composition	direction of the moments (measured)
YbNi5 (P6/mmm, of the Yb moments, by Mössbauer spectroscopy, for Yb)	along c
CeIrAl4Si2 (P4/mmm, at 3.2 K, by neutron diffraction, on a powder)	along c
CeB2C2 (P4/mbm, at 4.7 K, by neutron diffraction, on a powder)	along [110]
Yb(FeGe)6 (P6/mmm, of the Fe moments, at 4 K, by neutron diffraction, on a single crystal, for Fe)	along a